{"compound": "FeScGaIrO6", "space_group": "P3m1", "method": "DFT (r2SCAN)", "ρ [g/cc]": 6.96, "cohesive energy (E_coh) [eV per atom]": 5.59}
{"compound": "ScSe(100)/SrN2O6(100)", "method": "r²SCAN+rVV10", "remark": "this method failed a lab check: work of separation", "work of interfacial separation [J/m²]": 1.36}
{"compound": "SrHgUBr6", "space_group": "P-31c", "method": "r²SCAN+rVV10", "average volume per atom [A^3/atom]": 39.8}
{"compound": "Y10NiAl3", "space_group": "P6_3/mmc", "method": "DFT (r2SCAN)", "electric field gradient (EFG) Vzz at nickel nuclei [×10²¹ V/m²]": 10.1, "EFG asymmetry (Ni)": 0.00, "absolute value of eQV_zz/h at the nickel nucleus [MHz]": 39.7, "highest Ni NQR frequency [MHz]": 19.9, "electric field gradient (EFG) Vzz at aluminum nuclei [×10²¹ V/m²]": -1.34, "EFG asymmetry (Al)": 0.94}
{"compound": "ThCu2Sn2", "space_group": "P4/nmm", "method": "DFT (r2SCAN)", "plasma frequency [eV]": 3.05, "rms electron group velocity at EF [×10⁵ m/s]": 5.87, "ρ·λ [×10⁻¹⁶ Ω m²]": 34.4, "min. plasma freq. [eV]": 1.66, "maximum plasma frequency [eV]": 3.54, "resistivity × MFP along the best axis [×10⁻¹⁶ Ω m²]": 26.6}
{"compound": "Rb3NbPoSe3", "space_group": "R3m", "method": "r²SCAN+rVV10", "splitting of the top two valence bands [eV]": 0.00}
{"compound": "Ag2MgGeO4", "space_group": "I-4", "system": "interstitial H", "method": "hybrid DFT (HSE06)", "E(+1/0) - E_VBM [eV]": 1.93, "donor ionization energy (+1/0) [eV]": 0.05}
{"compound": "Mg2MnAu3Sb3", "space_group": "Imm2", "system": "double counting: fixed, bands: r2scan, kelvin: 600", "method": "r²SCAN+DMFT at 600 K with no U on the anions and a fixed double counting", "remark": "sensitive to the assumed scattering", "paramagnetic PF (DMFT, 600 K) [μW/(cm K²)]": 12.6}
{"compound": "SrRh(PO4)2", "space_group": "C2/m", "method": "DFT (r2SCAN)", "bandgap pressure coefficient αP [meV/GPa]": 0.7, "calculated bandgap volume deformation potential αV [eV]": -0.05, "calculated derivative of the smallest direct gap with respect to ln V [eV]": -0.04, "normalized volume derivative of the magnetic moment, (V/M)(dM/dV)": -0.33, "bulk modulus (K) [GPa]": 69.8}
{"compound": "C11H11N3O2", "space_group": "Cc", "method": "r²SCAN+rVV10", "average atomic basin volume of carbon from Bader analysis [Å3]": 9.5, "average atomic basin volume of hydrogen from Bader analysis [Å3]": 5.6, "average atomic basin volume of oxygen from Bader analysis [Å3]": 17.2, "average atomic basin volume of nitrogen from Bader analysis [Å3]": 13.5}
{"compound": "Ca3FeScSi3O12", "space_group": "Ia-3", "method": "r²SCAN+U", "magnetization M [μB per atom]": 0.00}
{"compound": "Ni5Ge3", "space_group": "C2/c", "system": "at 300 K", "method": "DFT (r2SCAN)", "phonon frequency below which 50% of the heat is carried [cm^-1]": 63, "phonon frequency below which 90% of the heat is carried [cm^-1]": 193}
{"compound": "GaN", "system": "beryllium replacing gallium adjacent to lithium replacing gallium", "method": "DFT (r2SCAN)", "pairing energy (Be_{Ga}⁻¹ + Li_{Ga}⁻¹ -> (Be_{Ga}–Li_{Ga})⁻², energy cost of separating the pair) [eV]": -0.09, "pairing energy (Be_{Ga}⁻¹ + Li_{Ga}⁻² -> (Be_{Ga}–Li_{Ga})⁻³, energy cost of separating the pair) [eV]": -0.90}
{"compound": "CoF2", "space_group": "P4_2/mnm", "method": "v2-sregTM", "max. atomic spin moment ms [μB]": 2.753, "observed": "ordered moment = 2.57 μB (rutile, powder, for Co, neutron diffraction)"}
{"compound": "ZrNbB2", "space_group": "Amm2", "method": "DFT (r2SCAN)", "absolute value of eQV_zz/h at the niobium nucleus [MHz]": 41.7, "highest Nb NQR frequency [MHz]": 6.94}
{"compound": "Ag2In2Se3S", "space_group": "C2", "system": "Pr on Ag's site", "method": "r²SCAN+rVV10 with HSE06 band edges", "remark": "further charges may be stable; 4f levels left out", "E(+2/+1) - E_VBM [eV]": 1.11, "E_CBM - E(+2/+1) [eV]": 0.05, "E(+1/0) - E_VBM [eV]": 1.15, "donor ionization energy (+1/0) [eV]": 0.01}
{"compound": "Ge5Si11", "space_group": "Cm", "system": "(001) surface, ending in half a plane of Ge over Si and, on the other side, ending in half a plane of Ge over Ge and Ge", "method": "DFT (r2SCAN)", "average surface formation energy [J/m²]": 1.38, "energy of the lowest unoccupied surface state below the CBM [eV]": 0.58, "average of the principal surface stresses (mean of both faces, tension positive) [N/m]": 1.3}
{"compound": "Sr2LaIn3", "space_group": "Cmmm", "method": "DFT (r2SCAN)", "spectral extent of optical hyperbolicity [eV]": 0.00, "average imaginary part of the interband relative permittivity (800–2500 nm)": 28}
{"compound": "α-MgSO4", "system": "lithium replacing magnesium", "method": "r²SCAN with HSE06 band edges", "remark": "further charges may be stable", "acceptor ionization energy (0/−1) [eV]": 1.89, "E_CBM - E(0/−1) [eV]": 5.90}
{"compound": "Hf3NiRhAuAl3", "space_group": "P-6", "method": "DFT (r2SCAN)", "average atomic basin volume of hafnium from Bader analysis [Å3]": 14.0, "average atomic basin volume of nickel from Bader analysis [Å3]": 24.8, "average atomic basin volume of rhodium from Bader analysis [Å3]": 25.7, "average atomic basin volume of gold from Bader analysis [Å3]": 28.7, "average atomic basin volume of aluminum from Bader analysis [Å3]": 10.0}
{"compound": "Y2PtP2S", "space_group": "P4/nmm", "method": "r²SCAN+rVV10", "ρ [g/cc]": 6.55, "energy relative to competing phases [meV atom⁻¹]": 247, "cohesive energy (E_coh) [eV per atom]": 5.65, "density of states at the Fermi level [per eV per atom]": 0.27}
{"compound": "TiPtS3Se", "space_group": "P3m1", "method": "DFT-PBEsol", "density of states N(E) averaged over approximately EF ± 0.2 eV [states/eV per atom]": 0.624, "spin polarisation near the Fermi level [%]": 34.06, "max. atomic spin moment ms [μB]": 0.404}
{"compound": "In0.5625Al0.1875Ga0.25As0.625P0.375/In0.625Al0.125Ga0.25As interface grown on InP(001)", "method": "HSE06 + SOC", "conduction band offset (In0.625Al0.125Ga0.25As relative to In0.5625Al0.1875Ga0.25As0.625P0.375) [eV]": -0.257, "valence band offset (In0.5625Al0.1875Ga0.25As0.625P0.375 relative to In0.625Al0.125Ga0.25As) [eV]": -0.182, "calculated band gap of In0.5625Al0.1875Ga0.25As0.625P0.375 [eV]": 1.17, "calculated band gap of In0.625Al0.125Ga0.25As [eV]": 0.730}
{"compound": "LiTaWO6", "space_group": "R3", "method": "DFT (r2SCAN)", "magnetization M [μB per atom]": 0.00}
{"compound": "Zr2Mn17", "space_group": "Cm", "method": "DFT (r2SCAN)", "zirconium 4d density of states at the Fermi energy per eV per zirconium atom": 0.94, "manganese 3d density of states at the Fermi energy per eV per manganese atom": 0.50}
{"compound": "KTbZnO3", "space_group": "Cmcm", "method": "hybrid DFT (HSE06)", "remark": "4f levels left out", "calculated smallest direct gap [eV]": 4.45}
{"compound": "NbGeO4", "space_group": "Cmmm", "system": "1 + 1 superlattice", "method": "DFT-PBEsol", "average volume per atom [A^3/atom]": 10.6}
{"compound": "Pd3Bi2P", "space_group": "Cmcm", "method": "DFT (r2SCAN)", "absorptive part of the interband relative permittivity at 0.5 eV": 73, "absorptive part of the interband relative permittivity at 0.75 eV": 48, "absorptive part of the interband relative permittivity at 1 eV": 45, "absorptive part of the interband relative permittivity at 1.25 eV": 39, "absorptive part of the interband relative permittivity at 1.5 eV": 30, "absorptive part of the interband relative permittivity at 2 eV": 24}
{"compound": "InSb", "system": "+1.2% uniaxial strain along [001]", "method": "DFT-PBEsol", "average lattice thermal conductivity at 300 K [W/m-K]": 13.93, "phonon thermal conductivity perpendicular to the c-axis at 300 K [W/m-K]": 13.86, "κL,c(300 K) [W/m-K]": 14.06, "lattice thermal conductivity (κxx + κyy + κzz)/3 at 300 K with one isotope per element [W/m-K]": 14.01, "observed": "unstrained InSb (F-43m): thermal conductivity = 16 W/(m K) (300 K, lattice part), thermal conductivity = 15.5 W/(m K); unstrained InSb (zincblende, F-43m): thermal conductivity = 18 W/(m K) (298 K)"}
{"compound": "K2NpIr3O12", "space_group": "R-3m", "method": "DFT (r2SCAN)", "average partial charge on potassium by Bader partitioning [e]": 0.92, "average partial charge on neptunium by Bader partitioning [e]": 2.82, "average partial charge on iridium by Bader partitioning [e]": 2.22, "average partial charge on oxygen by Bader partitioning [e]": -0.94}
{"compound": "ordered TaAs0.5P0.5", "space_group": "Pmc2_1", "method": "DFT-PBEsol", "remark": "without LO-TO splitting", "highest Γ-point phonon frequency [cm^-1]": 381}
{"compound": "Ba2Pd2Bi", "space_group": "C2/c", "method": "r²SCAN+rVV10", "occupation n_5p per Ba atom": 6.0, "DOS-weighted average of E − EF over occupied Ba 5p states [eV]": -13.74, "occupation n_4d per Pd atom": 9.6, "DOS-weighted average of E − EF over occupied Pd 4d states [eV]": -2.51, "occupation n_6s per Bi atom": 1.8, "DOS-weighted average of E − EF over occupied Bi 6s states [eV]": -10.74}